Calculated properties

| crystal | symmetry | system | functional | remark | result | expt. |
|---|---|---|---|---|---|---|
| cotunnite-type SnCl2 | Pnma | - | DFT-r2SCAN | - | cell volume per atom 27.9 Å3/atom | volume 26.49 Å³/atom (diffraction) |
| Mg7MnO8 | Fm-3m, cubic | - | r²SCAN+U | - | site magnetic moment (max.) 4.21 μB; μ_0M_s 0.00 T; FM stabilisation energy against the most favourable competing order -2 meV per magnetic atom | - |
| VW2Si3C6 | P3m1 | - | DFT-HSE06 | doubtful: it includes the strain energy of another functional's geometry | heat of formation 0.21 eV per atom | - |
| ZrPt2S2Se4 | C2/m, monoclinic | - | rVV10 | - | heat of formation -0.65 eV per atom | - |
| BaY2S4 | Pnma | - | r²SCAN+rVV10 and r²SCAN | - | effective longitudinal optical phonon frequency 38 meV | - |
| tetragonal Sr2NiMoO6 | - | - | GW (G0W0 from r²SCAN) | - | calculated minimum direct energy gap 2.75 eV; quasiparticle renormalization factor Z at the VBM 0.64; quasiparticle renormalization factor Z at the CBM 0.74 | - |
| MnPt | P4/mmm, tetragonal | transition: Néel | r²SCAN fit to orders | - | Néel temperature in the mean-field approximation from a fit to the energies of magnetic configurations 1076 K; θCW (fit to energies of magnetic configurations) -711 K; spin-wave bandwidth from exchange constants fitted to magnetic orderings 228 meV; spin-wave velocity vsw from exchange constants fitted to different magnetic orders 30.6 km/s | - |
| Zr3NiIr2Al3 | P-62m, hexagonal | - | DFT-r2SCAN | - | unsigned quadrupole coupling constant (QCC) of Ni 10.8 MHz; highest Ni NQR frequency 5.38 MHz; EFG tensor eigenvalue Vzz for Al 0.89 ×10²¹ V/m²; EFG asymmetry parameter η at the Al site 0.52; unsigned quadrupole coupling constant (QCC) of Al 3.16 MHz; highest Al NQR frequency 0.904 MHz | - |